With SOGGA, we obtain for ordered Li2Si0.5Ge0.5S3 (Cm) (-1.5% biaxial strain in the (001) plane) an average volume per atom of 18.8 Å3/atom.
Calculations on AlIrLu (P-62m) (-3.6% biaxial strain in the (0001) plane) with r²SCAN yield an average volume per atom of 18.0 Å3/atom.
Calculations on ordered Mg0.5Hg0.5Se0.75Te0.25 (P3m1) with vdW-DF3-opt1 yield an average volume per atom of 29.4 Å3/atom.
Calculations on Sn2BiAgS4 (P2/m) with r²SCAN yield an average volume per atom of 23.3 Å3/atom.
With MACE-MPA-0 (machine-learned potential), we obtain for Sn2Ba7Li2P12O40 (P-1) an average volume per atom of 15.4 Å3/atom.
Calculations on Ga2InN3 (I-4m2) (+3% uniaxial strain along [001]) with MACE-MPA-0 (machine-learned potential) yield an average volume per atom of 13.1 Å3/atom.
Calculations on Ni2LaAsN (Cmcm) with r²SCAN yield an average volume per atom of 14.6 Å3/atom.
Calculations on UCe2CaO8 (I4/mmm) with HSE yield an average volume per atom of 12.6 Å3/atom.
With rVV10, we obtain for BiSeCl (P6_3mc) an average volume per atom of 30.2 Å3/atom.
Calculations on ZnMoVTi (P4mm) with r²SCAN yield an average volume per atom of 14.8 Å3/atom.
Calculations on Nb2Bi2BaO9 (I4/mmm) with r²SCAN yield an average volume per atom of 13.7 Å3/atom.
With r²SCAN+rVV10, we obtain for InCa11Sb9 (Iba2) an average volume per atom of 29.5 Å3/atom.
With r²SCAN, we obtain for Sr2SeO4F2 (C2/c) an average volume per atom of 14.5 Å3/atom.
Calculations on Zn6STe5 (P3m1) (+1.5% biaxial strain in the (10-10) plane) with PET-OMat-S (machine-learned potential) yield an average volume per atom of 28.5 Å3/atom.
Calculations on V6OsBiSr4O22 (P1) with r²SCAN yield an average volume per atom of 13.8 Å3/atom.
With GGA-PBEsol, we obtain for In7P5As2 (I-4m2) an average volume per atom of 26.2 Å3/atom.
With rVV10, we obtain for C4H11NO2Te (Pmn21) an average volume per atom of 9.2 Å3/atom.
With r²SCAN, we obtain for BaGeAs2O8 (C2/m) (+1.6% biaxial strain in the (001) plane) an average volume per atom of 14.4 Å3/atom.
With SevenNet-l3i5 (machine-learned potential), we obtain for Ta2MoWSi2C6 (Cm) (+2.4% biaxial strain in the (001) plane) an average volume per atom of 13.1 Å3/atom.
With rVV10, we obtain for Y2CBr2 (R-3m) an average volume per atom of 24.0 Å3/atom.
With r²SCAN, we obtain for PtNa2H4 (I4/mmm) an average volume per atom of 12.7 Å3/atom. When it is measured, the volume is 13.49 Å³/atom (diffraction).
With MACE-MPA-0+D3(BJ) (machine-learned potential), we obtain for AlLuH6 (R-3m) (at 6 GPa) an average volume per atom of 7.2 Å3/atom.
Calculations on ordered Cs0.5K0.5Br (R-3m) (at 2 GPa) with r²SCAN yield an average volume per atom of 37.7 Å3/atom.
With r²SCAN-L, we obtain for CoAuMnGe (F-43m) an average volume per atom of 15.1 Å3/atom.
With r²SCAN, we obtain for Sn2Al3NiCa3 (P-62m) an average volume per atom of 22.2 Å3/atom.
With HSE06+D3(BJ), we obtain for C3F6 (P-1) (at 1 GPa) an average volume per atom of 12.2 Å3/atom.
With r²SCAN+D4, we obtain for C8O4S2 (Pnnm) an average volume per atom of 14.1 Å3/atom. In the lab, C8O4S2 (Pca21) shows a volume of 14.67 Å³/atom (diffraction).
With r²SCAN, we obtain for ordered Ba0.2Sr0.3Ca0.5 (C2/c) an average volume per atom of 52.2 Å3/atom.
Calculations on SrN2Br2 (C2/m) with r²SCAN+rVV10 yield an average volume per atom of 32.3 Å3/atom.
With GGA-PBEsol, we obtain for Mn3CoFe2 (P2/m) (-1% biaxial strain in the (010) plane) an average volume per atom of 10.0 Å3/atom.
With CAM-B3LYP, we obtain for BeHg2CdTe4 (I-4) an average volume per atom of 31.7 Å3/atom.
Calculations on NbZrHf2 (P4/mmm) with r²SCAN yield an average volume per atom of 21.4 Å3/atom.